Calculated properties

r²SCAN+rVV10 predicts that BaBr8ThTl2 (space group Pmmm) has an average Tl Bader charge of 0.72 e, an average Ba Bader charge of 1.58 e, an average Th Bader charge of 2.48 e and an average Br Bader charge of -0.69 e.
a Pourbaix diagram (r²SCAN, with tabulated energies of ions and oxides) predicts that CrFe15P64 (space group C2) (pH: 7) has an aqueous decomposition free energy ΔG_pbx at 1.23 V and pH 7 of 7.49 eV per atom, a fraction of non-O, non-H atoms dissolved or released as gas at pH 7 and 1.23 V of 81 % and a volume of O-bearing solid corrosion products normalized to the volume of material consumed (pH 7, 1.23 V) of 0.3.
r²SCAN+U+rVV10 shifted to the HSE06 gap predicts that Li2Mn2Br7 (space group C2/m) has a static index of refraction (electronic only) of 2.57, an ε_inf of 6.63, an index of refraction at 589 nm of 1.30, a long-wavelength Δn of 1.306, an optical birefringence at 589 nm of 0.746 and a direct absorption edge (α = 1 μm⁻¹) of 0.92 eV.
SCAN+rVV10 gives InMg2NbRh4 (space group P4/mmm) (remark: doubtful: the average over energy may be far from the value at the Fermi level itself, and can even change the other way) a N(E) within ~0.2 eV of EF of 0.249 states/eV per atom.
r2SCAN predicts that the CuMg3Pd(100) surface (space group Cmcm) (4.5 Å thick layer) (remark: doubtful) has a N(E) within ~0.2 eV of EF of 0.486 states/eV per atom.
r²SCAN+rVV10 predicts that Cl4CuPd (space group P-1) has a C24 of 0.3 GPa, a C25 of 0.1 GPa, a C26 of 0.1 GPa, a C34 of -8.2 GPa, a C35 of -6.2 GPa and a C36 of 1.7 GPa.
r²SCAN+rVV10 gives RbAuBr2Cl2 (space group C2/c) an RMS atomic displacement (Br, a axis, 298 K) of 0.198 Å, a b-axis RMS displacement of Br at 298 K of 0.159 Å, an rms thermal displacement of Br atoms parallel to c at 298 K of 0.172 Å, an RMS atomic displacement (Cl, a axis, 298 K) of 0.173 Å, a b-axis RMS displacement of Cl at 298 K of 0.188 Å and an rms thermal displacement of Cl atoms parallel to c at 298 K of 0.183 Å.
r²SCAN + SOC gives As2Cs2O8Th (space group I41/amd) a r2SCAN gap with SOC of 4.35 eV.
SevenNet-l3i5 (machine-learned potential) gives Zr4Ti4ZnAg3 (space group I4mm) (remark: without LO-TO splitting) a highest Γ-point phonon frequency of 205 cm^-1.
HSE06+D3(BJ) gives Br4I3Cl (space group Imm2) (remark: doubtful: it relaxed to a cell whose proportions differ from the given one's by over 8%) an E_form of -0.34 eV per atom.
r2SCAN predicts that RhYZn (space group P-62m) has a CIE 1976 lightness of 80, a redness (a*) of -1, a b* value of -2 and a CIELAB chroma of 2.
r2SCAN predicts that ordered PtAl0.5Ga0.5Ge (space group P-4m2) has a N(E) within ~0.4 eV of EF of 0.287 states/eV per atom and a PtAlGe–PtGaGe mixing energy (F-43m endmembers as reference) of 0.081 meV per atom.